According to DFT-r2SCAN, the (001) Cu2InSe2S surface (C2/m) has a surface energy σ of 0.27 J m-2.
At the r2SCAN+rVV10 level, In2Se2S (I4_1md) shows a B/G of 2.66, a longitudinal elastic wave velocity (v_l) of 2.66 km s⁻¹, a transverse sound velocity of 1.33 km s⁻¹, a mean sound speed of 1.50 km s⁻¹, a Debye temp. of 139 K and a glass limit of κ_lat of 0.29 W m-1 K-1.
According to DFT-r2SCAN, SrRh2P4 (I4/mmm) has an ε″ (interband, 0.5 eV) of 62, an ε″ (interband, 0.75 eV) of 21, an ε″ (interband, 1 eV) of 11, an ε″ (interband, 1.25 eV) of 8.8, an ε″ (interband, 1.5 eV) of 8.0 and an ε″ (interband, 2 eV) of 11.
In the lab, Ag5SbS4 (Cmc21) shows a band gap of 1.62 eV (stephanite, powder, diffuse reflectance spectroscopy). According to r2SCANh, Ag5SbS4 (Cmc2_1) (on the r2SCAN structure) has a calculated band gap of 1.59 eV.
At the DFT-PBEsol level, NiCoO2 (R-3m) (+1.2% biaxial strain in the (0001) plane) shows a lowest optical phonon frequency at Γ (imaginary shown as negative) of 190.0 cm^-1.
At the BEEF-vdW level, hcp copper shows an electronic density of states near the Fermi level (within about 0.2 eV) of 0.326 states/eV per atom and a mean carrier speed at the Fermi energy of 10.23 10⁵ m/s.
According to DFT-r2SCAN, V4Cr3Fe (P4/mmm) has a real permittivity ε′ at 633 nm of 11 and a dielectric loss factor ε″ at 633 nm wavelength of 26.
At the DFT-r2SCAN level, Sr2Cu4SnSb3 (P-4m2) (remark: metallic, and in good metals electrons carry most of the heat) shows a longitudinal elastic wave velocity (v_l) of 3.84 km s⁻¹, a transverse sound velocity of 1.92 km s⁻¹, a mean sound speed of 2.15 km s⁻¹, a Debye temp. of 228 K and a glass limit of κ_lat of 0.54 W m-1 K-1.
At the r2SCAN+rVV10 level, BaMn2Se3 (Cmcm) shows an electron effective mass along a of 0.52 m_0, a m_e*[001] of 1.1 m_0 and an electron mass parallel to the b-axis of 1.2 m_0.
Experiment gives LiZnP (F-43m) a band gap of 2.04 eV (direct). At the r2SCANh level, lithium zinc phosphide (F-43m) shows a calculated band gap of 2.03 eV.
Experimentally, CrN (Fm-3m) has a highest zone-centre phonon of 403 cm⁻¹ (film, 300 K, far-infrared ellipsometry). According to PBE+D3, cubic chromium nitride (remark: without LO-TO splitting) has an ω_max(Γ) of 548 cm^-1.
At the DFT-r2SCAN level, Sc7Sb (Fm-3m) shows a total spin moment (SOC included) of 3.04 μB per formula unit.
According to r2SCAN+rVV10, HoAl3Cl12 (P3_112) has an average Bader volume per Ho atom of 14.5 Å^3, an average Bader volume per Al atom of 4.6 Å^3 and an average Bader volume per Cl atom of 33.5 Å^3.
According to r2SCAN with HSE06 band edges, Si vacancy in BaZn2Si2O7 (Cmcm) has a (-1/-2) CTL above the VBM of 2.86 eV, a (-1/-2) CTL below the CBM of 2.41 eV, a (-2/-4) CTL above the VBM of 3.77 eV and a (-2/-4) CTL below the CBM of 1.50 eV.
According to DFT-r2SCAN, MnNi4Au (F-43m) has an average volume per atom of 12.3 Å3/atom.
At the HSE06+D3 level, CF4 (C2/c) (remark: without LO-TO splitting) shows an ω_max(Γ) of 1333 cm^-1.
According to DFT-r2SCAN, Mg5Rh6Al (Immm) has an unscreened Drude ħω_p of 6.36 eV, a lowest bare plasma energy over all polarisations of 6.31 eV, a lowest plasmon energy ħω_pl of 15.71 eV, a quasi-static Q_LSPR (−ε_1/ε_2) at 633 nm of 0.37, a solar-weighted absorptance of an optically thick sample of 33 % and a visible light transmittance of a 10 nm film of 35 %.
At the r2SCAN+U level, Mn2HF3 (P4/nmm) shows a largest local moment of 4.38 μB, a magnetization of 0.00 T and a lowest energy among non-FM spin configurations, referenced to FM of -51.4 meV per magnetic atom.
At the DFT-r2SCAN level, ScSnF7 (Imma) shows an average potential for lithium uptake down to 1.5 V of 3.00 V, a capacity for lithium uptake on discharge to 1.5 V of 361 mAh/g and a volume change on Li uptake down to 1.5 V of -3 %.
According to DFT-HSE06, BeGeB22As24 (P-42m) has a calculated band gap of 1.18 eV.
According to DFT-r2SCAN, AgRuF6 (R-3) has an elastic stiffness C15 of 6.4 GPa.
According to r2SCAN+rVV10, the ML α-In2Se3 (tetrahedral In down)/1T-TaS2 interface has an unrelaxed work of separation W_sep of 0.254 J m-2, a height of the monolayer above the substrate surface of 3.30 Å, a contact work function of 5.192 eV and a vacuum-level shift ΔE_vac upon sheet adsorption of 1.293 eV.
According to r2SCAN0, 211 MAX phase Nb2AlC has a single-crystal elastic constant C33 of 332 GPa, a single-crystal elastic constant C44 of 153 GPa and a single-crystal elastic constant C66 of 86.4 GPa.
According to DFT-r2SCAN, BaSrRhO4 (I4mm) has a magnetization of 0.12 T and a spin polarisation at the Fermi level of -92 %.